Values from experiment

| compound | cell volume, measured |
|---|---|
| K2PdCl6 (Fm-3m, 36 atoms per cell, diffraction) | 895.1 Å³, or 24.86 Å³ per atom |
| CoC5ON9H3 (Aea2, Z = 8, 293 K, diffraction) | 1799 Å³, or 11.83 Å³ per atom |
| Tl2S (R3, hexagonal axes, 81 atoms per cell, diffraction) | 2342 Å³, or 28.91 Å³ per atom |
| Nb3Al (A15, Pm-3n, Z = 2, pressed powder fired in helium) | 139.6 Å³, or 17.44 Å³ per atom |
| Li6Zr2O7 (C2/c, 60 atoms per cell, diffraction) | 627.9 Å³, or 10.46 Å³ per atom |
| ZrVSi (PbFCl type, P4/nmm, Z = 2) | 98.47 Å³, or 16.41 Å³ per atom |
| Sr3GeO (Pnma, Z = 4, diffraction) | 514.6 Å³, or 25.73 Å³ per atom |
| RbLiCrO4 (P63, Z = 2, diffraction) | 236.4 Å³, or 16.89 Å³ per atom |
| NaBi (tetragonal, P4/mmm, Z = 1) | 57.94 Å³, or 28.97 Å³ per atom |
| EuTe (NaCl type, Fm-3m, 8 atoms per cell) | 285.4 Å³, or 35.68 Å³ per atom |
| Cs2(AuBr2)(AuBr4) (tetragonal distorted perovskite, I4/mmm, 20 atoms per cell, powder X-ray diffraction) | 680.8 Å³, or 34.04 Å³ per atom |
| Na (bcc, Im-3m, 2 atoms per cell) | 78.9 Å³, or 39.45 Å³ per atom |
| Cs2SnI6 (cubic vacancy-ordered perovskite, Fm-3m, Z = 4, powder XRD) | 1572 Å³, or 43.67 Å³ per atom |
| K2Fe2S3O12 (P213, Z = 4, 293 K, diffraction) | 1001 Å³, or 13.18 Å³ per atom |
| Tl2Ba2CuO6 (tetragonal, I4/mmm, 22 atoms per cell) | 346.3 Å³, or 15.74 Å³ per atom |
| CuSbS2 (Pnma, 16 atoms per cell, powder XRD) | 331.2 Å³, or 20.70 Å³ per atom |
| Ba2LiOsO6 (Fm-3m, Z = 4, diffraction) | 532.3 Å³, or 13.31 Å³ per atom |
| Na6Nb8P5O35 (R32, hexagonal axes, Z = 3, diffraction) | 2070 Å³, or 12.78 Å³ per atom |
| Pd (fcc, Fm-3m, 4 atoms per cell, 298 K) | 58.86 Å³, or 14.72 Å³ per atom |
| VO2 (P42/mnm, Z = 2, cell with a = b) | 59.36 Å³, or 9.89 Å³ per atom |
| Mg(OH)2 (P-3m1, Z = 1) | 40.76 Å³, or 8.15 Å³ per atom |
| KBS2 (R-3c, hexagonal axes, Z = 18) | 1757 Å³, or 24.41 Å³ per atom |
| Li2C2O6NH5S (Pna21, Z = 4, 293 K, diffraction) | 629.1 Å³, or 9.25 Å³ per atom |
| SrVZnP2O9 (Pbca, Z = 8, diffraction) | 1431 Å³, or 12.78 Å³ per atom |
| SnAs (B1, Fm-3m, Z = 4) | 186.8 Å³, or 23.34 Å³ per atom |
| BaAg8S5 (P21/m, Z = 4, diffraction) | 1153 Å³, or 20.58 Å³ per atom |
| BNi3 (Pnma, 16 atoms per cell, polycrystal, 293 K, Guinier powder X-ray diffraction) | 151.8 Å³, or 9.48 Å³ per atom |
| Sr3GdRhO6 (R-3c, hexagonal axes, Z = 6, powder XRD) | 946.7 Å³, or 14.34 Å³ per atom |
| Ce3Ga4Cl (I4/mcm, Z = 4, 293 K, diffraction) | 739 Å³, or 23.09 Å³ per atom |
| DyH2 (β (fluorite), Fm-3m, Z = 4, 300 K) | 141.1 Å³, or 11.76 Å³ per atom |
| EuOF (rhombohedral, R-3m, hexagonal axes, Z = 6) | 252.7 Å³, or 14.04 Å³ per atom |
| KZrCuTe3 (Cmcm, Z = 4, single crystal, 113 K, single-crystal X-ray diffraction) | 680.8 Å³, or 28.37 Å³ per atom |